r²SCAN+rVV10 gives CsZr2BTe2 (P-3m1) a magnetic moment of 0.00 μB per atom.
DFT (r2SCAN) gives RuCeH$_{5}$ (Immm, #71) an EFG tensor eigenvalue V$_{zz}$ for Ru of 23.2 ×10²¹ V/m², a quadrupole asymmetry parameter for ruthenium of 0.15, an absolute value of the nuclear quadrupole coupling constant of ruthenium of 258 MHz and a highest Ru NQR frequency of 77.1 MHz.
hybrid DFT (HSE06) predicts that Ga$_{3}$CuP$_{2}$Te$_{2}$ (P$\bar{4}$m2, #115) has a theoretical band gap E$_{g}$ of 1.18 eV.
r²SCAN+rVV10 gives NbRbCl$_{6}$ (R$\bar{3}$, #148) an effective mass of holes in the a–b plane of 4.5 mₑ and a c-axis hole effective mass of 8.1 mₑ.
DFT (r2SCAN) gives AlAs (-1% biaxial strain parallel to (111)) a unit-cell edge length a of 5.648 angstrom, a theoretical density of 3.757 g/cc, an avg. NN distance r$_{NN}$ of 2.442 angstrom, a distance from aluminum to the closest atom in its first coordination shell of 2.442 angstrom, a longest Al–neighbour distance in the first coordination sphere of 2.456 angstrom and a lattice strain Δd/d$_{0}$ of the (111) planes of 0.494 %. Experimentally, unstrained AlAs (zincblende, F-43m) has a = 5.661 Å (298 K) and a density of 3.76 g/cm³.
DFT (PBEsol) predicts that Zn$_{5}$Au (P4/mmm, #123) has a theoretical band gap E$_{g}$ of 0.00 eV.
r²SCAN+rVV10 gives Au$_{2}$SrSiS$_{4}$ (I222, #23) an energy offset between the first and second valence bands of 1.04 eV.
r²SCAN with HSE06 band edges gives a $\mathrm{Ge_{P}}$ center in PdP$_{2}$ (C2/c, #15) (under the most favorable growth conditions for the defect) a formation energy (charge 0, Fermi level at VBM) of 1.23 eV and a formation energy (charge -1, Fermi level at VBM) of 1.25 eV.
DFT (r2SCAN) gives HfCoIn (Cmcm) a mean-field transition temperature T$_{MF}$ of 451 K, a paramagnetic Curie temperature θ$_{p}$ of 178 K and a magnon bandwidth of 361 meV.
DFT (r2SCAN) gives Cd$_{2}$PbSeTe$_{2}$ (P3m1, #156) (P = 2 GPa) an orientationally averaged effective hole mass (harmonic average) of 0.362 mₑ.
DFT (r2SCAN) predicts that Co$_{6}$LaSi$_{4}$ (P$\bar{6}$m2, #187) has an orbital-resolved DOS at E$_{F}$ for La 5d (eV⁻¹ per La atom) of 0.31, an orbital-resolved DOS at E$_{F}$ for La 4f (eV⁻¹ per La atom) of 0.044, an orbital-resolved DOS at E$_{F}$ for Co 3d (eV⁻¹ per Co atom) of 0.52 and an orbital-resolved DOS at E$_{F}$ for Si 3p (eV⁻¹ per Si atom) of 0.13.
DFT (r2SCAN) gives PuPtBaO$_{6}$ (P$\bar{3}$1c, #163) a saturation magnetization of 0.16 T.
hybrid DFT (HSE06) gives W substituting for V in TiVMo6 (P4/mmm) (1 in 4) an electronic density of states near the Fermi level (within about 0.4 eV) of 0.477 states/eV per atom.
MS-B86bl gives Ag (+1.5% biaxial strain parallel to (110)) a theoretical band gap E$_{g}$ of 0.00 eV. Experiment gives unstrained Ag (Fm-3m) a band gap of 0 eV (a metal, no gap).
hybrid DFT (HSE06) predicts that the $\mathrm{V_{B}}$–$\mathrm{V_{N}}$ complex in h-BN (P6$_{3}$/mmc, #194) (remark: the host may rearrange around v_B–v_N(-2)) has a magnetic moment (q = -2) of 0 μ_B.
SevenNet-l3i5+D3(BJ) (machine-learned potential) predicts that HgCd$_{6}$Se$_{3}$Te$_{4}$ (R3m, #160) has a stiffness matrix element C44 of 9.88 GPa, a ν$_{VRH}$ of 0.375, a longitudinal wave speed c$_{L}$ in a polycrystal of 3.069 km s⁻¹, a polycrystalline transverse sound velocity of 1.372 km s⁻¹ and an elastic-constant Debye temperature T$_{D}$ of 144.9 K.
r²SCAN+rVV10 predicts that cubic KMgF$_{3}$(100) covered by hexagonal Dy(10$\bar{1}$0) has a shortest distance across the interface of 2.29 angstrom and an interface dipole Δ of 1.13 eV.
r²SCAN with spin–orbit coupling predicts that lithium niobate-type TiMgO$_{3}$ has a valence-band spin splitting Δ$_{v}$ of 1 meV and a SOC-induced conduction-band spin splitting of 15 meV.
r²SCAN+U gives Ca3Fe2O7 (Cmc21) a theoretical density of 4.16 g/cc.
r²SCAN+U predicts that VTiCa$_{2}$O$_{6}$ (P2$_{1}$/c, #14) has an average Bader volume per Ca atom of 11.2 Å^3, an average Bader volume per Ti atom of 6.7 Å^3, an average Bader volume per V atom of 6.7 Å^3 and an average Bader volume per O atom of 12.3 Å^3.
DFT (r2SCAN) gives LaZn$_{4}$/ZnO(0001) an interfacial energy of -2.12 J m-2.
HSE06 with spin–orbit coupling gives n-type carriers in BeCdSe$_{2}$ (Cm, #8) a Seebeck coefficient (1e+18 cm⁻³ doping, 600 K) of -367 μV/K, a Seebeck coefficient (1e+19 cm⁻³ doping, 600 K) of -181 μV/K and a Seebeck coefficient (1e+20 cm⁻³ doping, 600 K) of -57 μV/K.
hybrid DFT (HSE06) gives InBrF (C2/m, #12) a theoretical E$_{g}$^dir of 3.45 eV and a theoretical band-gap energy (incl. SOC) of 3.24 eV.
r²SCAN+rVV10 predicts that RbPSe$_{6}$ (Pca2$_{1}$, #29) has a volume of 28.8 Å3/atom. Experimentally, RbPSe6 (Pca21) has a volume of 28.92 Å³/atom (293 K, diffraction).
DFT (r2SCAN) predicts that WC/Si(100) has an interfacial energy of 2.43 J m-2.
SevenNet-l3i5 (machine-learned potential) predicts that La substituting for Ca (site 1 of 2) in Ca2Al3Si4 (P21) (1 in 8) has a substitutional energy of -0.76 eV.
DFT (r2SCAN) gives SbP$_{2}$O$_{7}$ (P2$_{1}$, #4) a ΔH$_{f}$ of -1.99 eV atom⁻¹.
r²SCAN with HSE06 band edges predicts that Mg on In's site in Mg2InSbN4 (Pmn21) has a number of unpaired spins in charge state +2 of 1, a number of unpaired spins in charge state +1 of 0.00, a number of unpaired spins in charge state 0 of 1 and a number of unpaired spins in charge state -1 of 0.00.
r²SCAN shifted to the HSE06 gap predicts that BaSrCuO3 (Imm2) has a theoretical absorption onset relative to the band gap of 0.36 eV, a photon energy hν at the 10 per micron onset of direct absorption of 3.23 eV, an α at 589 nm (direct transitions only) of 0.00 per μm and a photovoltaic efficiency limit of a 0.5 μm film from direct optical transitions of 2.3 %.
DFT (r2SCAN) predicts that Ge$_{3}$N$_{4}$ (Imma, #74) has a theoretical density of 6.52 g/cc, an E$_{hull}$ (compound itself excluded from the hull) of 147 meV atom⁻¹ and a cohesive energy (E$_{coh}$) of 4.42 eV atom⁻¹. Measurements on Ge3N4 (hexagonal) find a density of 5.25 g/cm³ (powder, 298 K).
DFT (r2SCAN) predicts that the 237Np Mössbauer spectrum of Np2O2Cl4F (C2/m) has a ⟨δ⟩ relative to NpAl$_{2}$ of -15 mm/s.
DFT (r2SCAN) gives CoMn$_{3}$ (100) (Cmcm, #63) an E$_{surf}$ of 1.98 J m-2.